Ba4O3 in P-43m / N12 / volume per atom 31.1 Å3/atom
SrCdF4 in I41/a / r2SCAN / volume per atom 14.6 Å3/atom
LiCrAmF6 in P21/c / r2SCAN+U / volume per atom 13.1 Å3/atom
wurtzite ZnTe in P63mc / MACE-MPA-0 (machine-learned potential) / volume per atom 29.9 Å3/atom; vs experimental value: volume = 27.59 Å³/atom (diffraction)
La5NiGa2 in Pbam / r2SCAN / volume per atom 29.0 Å3/atom
ZnIr2Sn2 in P-3m1 / r2SCAN / volume per atom 18.1 Å3/atom
Ti2MoMn in Fm-3m / r2SCAN / volume per atom 15.5 Å3/atom
Ga2S3 in Cmc21 / r2SCAN+D3(BJ) / volume per atom 20.0 Å3/atom; vs experimental value: Ga2S3 (Cc): volume = 21.34 Å³/atom (294 K, diffraction)
Ta2V2CN in Pm / PBEsol / volume per atom 12.0 Å3/atom
greenockite (CdS), uniaxial [0001] strain of -1% / PET-OMat-S (machine-learned potential) / volume per atom 26.1 Å3/atom; vs experimental value: unstrained CdS (P63mc): volume = 25.12 Å³/atom (diffraction)
Sr2Ni4GeP3 in P4mm / r2SCAN / volume per atom 16.9 Å3/atom
Ca2CdSO6 in R-3 / PBEsol / volume per atom 11.1 Å3/atom
Ga2BAlN3As in Pm / r2SCAN-L / volume per atom 11.9 Å3/atom
SrSiF6 in R-3m / r2SCAN / volume per atom 11.6 Å3/atom
ZrTi2GeO8 in Cm / MACE-MPA-0+D3(BJ) (machine-learned potential) / volume per atom 12.1 Å3/atom
Ti2MnIn in P4/mmm, at 2 GPa / MACE-MPA-0 (machine-learned potential) (remark: doubtful: it relaxed to a cell whose proportions differ from the given one's by over 8%) / volume per atom 15.8 Å3/atom
Cs4CaMg2Br4Cl6 in Cmce / r2SCAN / volume per atom 34.0 Å3/atom
SiSn in I213 / r2SCAN / volume per atom 24.6 Å3/atom
Zr8AgAuIn2 in C2/m / HSE06 / volume per atom 21.8 Å3/atom
Ba2Zn2Ge in C2/c / r2SCAN / volume per atom 29.0 Å3/atom
MgZrCoPt in F-43m / r2SCAN / volume per atom 16.3 Å3/atom
ZnInGa3 in Cm / HSE06 / volume per atom 20.0 Å3/atom
TaHf2Cr4Mo in Pmmm / HSE06 / volume per atom 15.1 Å3/atom
ZrTi2MoZn2 in Cmmm, -3% uniaxial strain along [001] / HSE06 / volume per atom 16.6 Å3/atom